The first ionization energy of uranium (U) is 6.19 eV.

Tables give the first ionization energy of neptunium (Np) as 6.27 eV.

The first ionization energy of the plutonium (Pu) atom is 6.03 eV.

What is the first ionization energy of americium (Am)? It is 5.97 eV.